First-principles data

CuTiS2 [P21/m] | r²SCAN+rVV10 | volume 16.5 Å^3/atom
FePb₂C₆P₆ [P-3, no. 147] | r²SCAN+rVV10 | volume 22.3 Å^3/atom
EuAg₂GeSi [I4mm, no. 107] | MS-PBEl | volume 19.7 Å^3/atom
ScCo₃Al₂ [P-3m1, no. 164] | r2SCAN | volume 12.6 Å^3/atom
Ba2MnB6O12 [R-3] | r2SCAN | volume 11.8 Å^3/atom [measured: volume 11.78 Å³/atom (diffraction)]
Nb₃S [Pm-3n, no. 223] | PBEsol | volume 15.7 Å^3/atom
36H-SiC [P3m1, no. 156], uniaxial strain ∥ [0001]: +1.5% | PET-OMAD-S (machine-learned potential) | volume 10.5 Å^3/atom [measured: unstrained SiC (P3m1): volume 10.33 Å³/atom (diffraction)]
UNiAl [P-62m] | r2SCAN | volume 17.6 Å^3/atom
C₁₃H₁₇NO [P2₁, no. 4] | r²SCAN+rVV10 | volume 8.3 Å^3/atom
La6As3P [Cm], +1.5% uniaxial strain along [100] | PBEsol | volume 32.2 Å^3/atom
Li4NCl [R-3m], -0.5% biaxial strain in the (0001) plane | PBEsol | volume 12.2 Å^3/atom
TcP₄ [Pbca, no. 61] | r2SCAN | volume 15.7 Å^3/atom
TbGa3(BO3)4 [R32] | r2SCAN | volume 9.6 Å^3/atom
CFN [Pmmn] | rev-vdW-DF2 | volume 16.9 Å^3/atom
InHO [P-1] | rev-vdW-DF2 | volume 15.7 Å^3/atom
Ti₃NbC₂N₂ [R-3m, no. 166], 3 GPa | GFN1-xTB (tight binding) | volume 9.0 Å^3/atom
Au₄Zr₂Se₃S₃ [Cm, no. 8] | PBEsol | volume 24.3 Å^3/atom
RbPuSnCl₆ [P312, no. 149] | r²SCAN+U | volume 35.9 Å^3/atom
Sc₂Ni₂Sn₃ [Cmcm, no. 63] | r2SCAN | volume 19.4 Å^3/atom
Fe₄CoAl₂ [R-3m, no. 166] | LDA | volume 10.8 Å^3/atom
Na₂ZrTeS₂ [C2/m, no. 12] | r2SCAN | volume 24.7 Å^3/atom
HfNiAs [Pnma, no. 62] | r2SCAN | volume 14.9 Å^3/atom
WNbMo4 [P-3m1] | r2SCAN | volume 16.0 Å^3/atom
Pb₂Cd₃SnSe₆ [P3m1, no. 156] | PET-OMAD-S (machine-learned potential) | volume 24.9 Å^3/atom